CsRbK2OI2 in I4mm
functional: r2SCAN+rVV10
V_zz(Cs): -11.2 ×10²¹ V/m²
Cs-site field-gradient asymmetry parameter: 0.00
abs(C_Q) for Cs: 0.927 MHz
highest nuclear quadrupole resonance frequency of cesium: 0.199 MHz
V_zz(Rb): -7.93 ×10²¹ V/m²
Rb-site field-gradient asymmetry parameter: 0.00

junction between β-Al0.5In0.25Ga1.25O3 and β-(InxGa1−x)2O3 (x = 0.125) on β-Al0.5In0.25Ga1.25O3(−201)
functional: a dielectric-dependent hybrid + SOC
remark: this method failed a lab check: barrier for holes
valence band offset ΔE_v (positive if lower in β-In0.25Ga1.75O3): 0.030 eV

orthorhombic Rb7H5S in Cmcm
functional: DFT-HSE06
theoretical smallest direct gap: 3.40 eV
theoretical SOC-corrected band gap: 3.40 eV

Co2RuTa4Se12 in C2/m
functional: r2SCAN+rVV10
volume magnetization μ_0M: 0.039 T
electron spin polarisation at ε_F: -40 %

rhombohedral KSr2InBr6 in R3
functional: r2SCAN+rVV10
ΔE(VB1–VB2): 1.27 eV

monoclinic Ti3SnO8 in P2
functional: DFT-r2SCAN
highest Γ-point phonon frequency without LO–TO splitting: 805 cm-1
scattering efficiency S of the strongest band at Raman shifts from 120 to 400 cm⁻¹: 828.2 10⁻⁹ per cm and steradian
peak area of the strongest Raman mode in the 120–400 cm⁻¹ region normalized to the area of the entire spectrum: 11 %
total Raman dS/dΩ (non-LO modes, 120–400 cm⁻¹): 2934.4 10⁻⁹ per cm and steradian

tetragonal ScTi2Pd9 in P4/mmm
functional: DFT-r2SCAN
DOS at E_F: 0.16 per eV per atom

triclinic Al4Te4BrClI2 in P1
functional: HSE06+D3
theoretical electronic band gap: 2.69 eV

rhombohedral CaMg3Cu8 in R3m
functional: DFT-r2SCAN
volume per atom: 14.8 Å3/atom

orthorhombic Y3CAs in Cmcm
functional: DFT-r2SCAN
number of electrons outside the atoms per formula unit: 0.12

cubic Rb2TcCl6 in Fm-3m
functional: DFT-HSE06
theoretical smallest direct gap: 3.31 eV

tetragonal Ru3Al2Sn in P4/mmm
functional: DFT-r2SCAN
interband part of Im ε(ω) at a photon energy of 0.5 eV: 15
interband part of Im ε(ω) at a photon energy of 0.75 eV: 6.2
interband part of Im ε(ω) at a photon energy of 1 eV: 3.5
interband part of Im ε(ω) at a photon energy of 1.25 eV: 2.4
interband part of Im ε(ω) at a photon energy of 1.5 eV: 2.9
interband part of Im ε(ω) at a photon energy of 2 eV: 7.1

monoclinic BiO2 in C2/c, +1.5% isotropic strain within the (100) plane
functional: MACE-MPA-0 (machine-learned potential)
volume per atom: 16.4 Å3/atom
experimental value: unstrained BiO2 (C2/c): volume 13.98 Å³/atom (diffraction)

KYbZnTa2N5 in Cc
functional: DFT-HSE06
magnetic moment per atom: 0.00 μB/atom

Tl2AmP2S7 in C2/m
functional: r2SCAN+rVV10
magnetic moment per atom: 0.00 μB/atom

ordered Hf0.5Zr0.5O2 in P4/nbm, n-type carriers
functional: HSE06 + SOC
max. power factor/τ (T = 300 K): 3.7 ×10¹⁰ W/(m K² s)
max. power factor/τ (T = 600 K): 9.8 ×10¹⁰ W/(m K² s)
max. power factor/τ (T = 900 K): 17 ×10¹⁰ W/(m K² s)

tetragonal GaN in P4_2/mnm, 600 K
functional: DFT-r2SCAN
cutoff frequency for 50% of the phonon heat transport in 100 nm grains: 140 cm-1
cutoff frequency for 90% of the phonon heat transport in 100 nm grains: 242 cm-1

triclinic C10H12N2OS2 in P-1
functional: r2SCAN+rVV10
⟨V_Bader⟩(C): 9.9 Å^3
⟨V_Bader⟩(H): 6.2 Å^3
⟨V_Bader⟩(O): 14.2 Å^3
⟨V_Bader⟩(N): 12.9 Å^3
⟨V_Bader⟩(S): 27.4 Å^3

Ti4GaN2 in P63/mmc
functional: DFT-r2SCAN
ρ_calc: 5.41 g/cm³
decomposition energy (negative if stable): 36 meV per atom
E_coh per atom: 5.81 eV per atom
N(E_F): 0.74 per eV per atom

monoclinic LaSe2 in P2_1/c
functional: DFT-r2SCAN
frequency of the lowest Γ-point optical mode (negative values denote imaginary frequencies): 51.74 cm-1
average lattice thermal conductivity at 300 K: 2.240 W/mK
lattice thermal conductivity (κ_xx + κ_yy + κ_zz)/3 at 300 K with one isotope per element: 2.271 W/mK

monoclinic CrRhO4 in P2_1/c
functional: DFT-HSE06
theoretical electronic band gap: 0.00 eV

monoclinic Na2ScPaTe4 in P2/m
functional: r2SCAN+rVV10
D(E_F) with spin-orbit interaction: 0.40 per eV per atom

alpha-FeP4 in P2_1/c
functional: r2SCAN0
theoretical smallest direct gap: 2.85 eV
experimental value: band gap 0.32 eV (monoclinic, 300 K, thermal gap, twice the resistivity activation energy, resistivity vs temperature)

hexagonal CuIn in P6_3/mmc, neutral copper antisite on the indium site (Cu_In), 24-atom supercell
functional: EV93
near-Fermi-level density of states (DOS, window half-width ≈ 0.4 eV): 0.350 states/eV per atom